Calculated properties

WO(AsO4) (C2/c); r2SCAN+U; average QTAIM atomic volume of W: 9.7 Å3; average QTAIM atomic volume of As: 7.6 Å3; average QTAIM atomic volume of O: 14.9 Å3
FeIn2Se4 (iron indium selenide) (I-42m); r2SCAN+rVV10; G: 17.9 GPa; modulus of elasticity: 46.0 GPa; Poisson's coefficient ν: 0.29; ρ: 5.25 g/cc; incompressibility K: 35.8 GPa; universal elastic anisotropy index: 1.5
Nb3S5 (P1); HSE06 with spin–orbit coupling; undoped conductivity-to-relaxation-time ratio in the third most conductive principal direction at 300 K: 1.9 ×10¹⁸ per Ω m s; undoped conductivity-to-relaxation-time ratio in the third most conductive principal direction at 600 K: 3.4 ×10¹⁸ per Ω m s; undoped conductivity-to-relaxation-time ratio in the third most conductive principal direction at 900 K: 5.2 ×10¹⁸ per Ω m s
Ca4NiO6 (R-3c), at T = 300 K; r2SCAN+U; ω at 50% κ_ph accumulation: 96 cm^-1; ω at 90% κ_ph accumulation: 276 cm^-1
K2AgCl2F2 (Cmce); DFT (r2SCAN); average on-site plus induced spin moment μ_s per Ag: 1 μB
Fe5Ni3 (P4/mmm), (103)-oriented surface; DFT (r2SCAN); surface energy: 2.5 J/m2
Ca4BiAs2 (I-42d); r2SCAN+rVV10; imaginary part of the interband dielectric function at 3 eV: 11; imaginary part of the interband dielectric function at 5 eV: 10
TiV3C3 (R3m), biaxially strained by -3% in the (0001) plane; DFT (r2SCAN); length of lattice vector a: 2.881 angstrom; lattice constant c: 28.75 angstrom; ρ: 5.706 g/cc; nearest-neighbor distance averaged over all atoms: 2.030 angstrom; shortest center-to-vertex distance in the V coordination polyhedron: 1.972 angstrom; longest V bond length in the first coordination shell: 2.082 angstrom
Ca2Mg12Au7 (P-6); DFT (r2SCAN); theoretical E_g (with SOC): 0.00 eV
BaTh2ZnP4 (Cmcm); r2SCAN+rVV10; distance to the convex hull: 4 meV atom⁻¹; cohesion energy: 5.22 eV/atom; ρ: 6.32 g/cc; formation energy per atom including spin-orbit coupling: -1.375 eV/atom
Na2Cu2B12O21 (C2/c); DFT (r2SCAN); distance to the convex hull: 4 meV atom⁻¹; cohesion energy: 6.27 eV/atom; ρ: 2.72 g/cc
URhIn5 (P4/mmm); DFT (r2SCAN); zz component of the Rh electric-field-gradient tensor in its principal axis system: -1.84 ×10²¹ V/m²; EFG asymmetry (Rh): 0.00
Fe3Ga (I4/mmm); DFT (r2SCAN); net spin moment: 1.9 μ_B/atom
KOCN (potassium cyanate) (Ima2); DFT (r2SCAN); VB1–VB2 splitting: 0.12 eV
ZnBeO2 (I-42d); DFT (r2SCAN); Bader partial charge averaged over Zn sites: 1.27 e; Bader partial charge averaged over Be sites: 1.76 e; Bader partial charge averaged over O sites: -1.51 e
Sb2Se2Te (R-3m), uniaxial [11-20] strain of -1%; rVV10; strain energy per atom: 0.516 meV atom⁻¹; applied uniaxial stress (σ > 0 for tension): -0.557 GPa
CrCo2Ru (P4/mmm); DFT (r2SCAN); mean ε2 over 800–2500 nm (interband only, no Drude term): 45
Ge3SiO8 (Cmmm); DFT (r2SCAN); net spin moment: 0.0 μ_B/atom
Sn3S4Se2 (C2/m), -3% uniaxial strain along [010]; r2SCAN+D3(BJ); softest optical mode frequency at q = 0 (negative if unstable): 52.20 cm^-1
N (nitrogen) (R-3c); DSH; theoretical energy gap: 15.0 eV [lab value: N2 (Pa-3): optical gap = 8.5 eV (film, 6 K, VUV absorption)]
SnCl2 (C2/m), neutral Cl vacancy (site 1 of 3), 27-atom cell; PBE0-1/3; theoretical HOMO-LUMO energy gap ΔE_HL: 1.939 eV; net spin magnetisation per cell: 1 μB; largest single-site spin moment (m_max): 0.167 μB
SbAsN6 (R3), uniaxial [11-20] strain of +1.5%; r2SCAN+D4; volume: 12 Å3/atom
TbNiIn2 (Cmcm); DFT (r2SCAN) (remark: 4f levels left out); theoretical energy gap: 0.0 eV
Ba3Lu4O9 (R3); DFT (r2SCAN); volume: 16 Å3/atom [lab value: volume = 16.24 Å³/atom (diffraction)]
Sr3YO (Pm-3m); DFT (r2SCAN); ρ: 3.793 g/cc; nearest-neighbor distance averaged over all atoms: 2.945 angstrom; length of lattice vector a: 5.440 angstrom; mean bond length between the Y site and its 12 nearest neighbours: 3.847 angstrom
L21 LuCu2In, (110)-oriented surface; DFT (r2SCAN); surface energy: 1.4 J/m2
LiYNiSn (F-43m); PBEsol+DMFT; maximum long-time d-shell magnetic moment in the paramagnetic phase: 0.022 μB; instantaneous d-shell moment (maximum over sites): 0.982 μB
InAlPAs (R3m), +3% biaxial strain in the (0001) plane; DFT (PBEsol); volume: 25 Å3/atom
Tl2ZnBr4 (P21/m); r2SCAN+rVV10; average QTAIM atomic volume of Tl: 31.7 Å3; average QTAIM atomic volume of Zn: 13.1 Å3; average QTAIM atomic volume of Br: 36.3 Å3
LaBi3Se6 (P21/m), Bi-on-Se antisite (BiSe), reduced coordinates (0.57, 0.25, 0.4), position 2e; r2SCAN+rVV10 with HSE06 band edges (remark: further charges may be stable); (1-/0) CTL above the VBM: 0.41 eV; (1-/0) CTL below the CBM: 1.17 eV
LaIrO3 (Pnma), electrons; HSE06 with spin–orbit coupling; Seebeck coefficient (1e+18 cm⁻³ doping, 900 K): -801 uV/K; Seebeck coefficient (1e+19 cm⁻³ doping, 900 K): -603 uV/K; Seebeck coefficient (1e+20 cm⁻³ doping, 900 K): -406 uV/K; Seebeck coefficient (1e+21 cm⁻³ doping, 900 K): -219 uV/K
Rb2U2ZrS6 (C2/m); r2SCAN+rVV10; U-site μ_spin magnitude (incl. SOC): 2.24 μB; Zr-site μ_spin magnitude (incl. SOC): 0.27 μB; total spin moment (SOC included): 5.77 μB per formula unit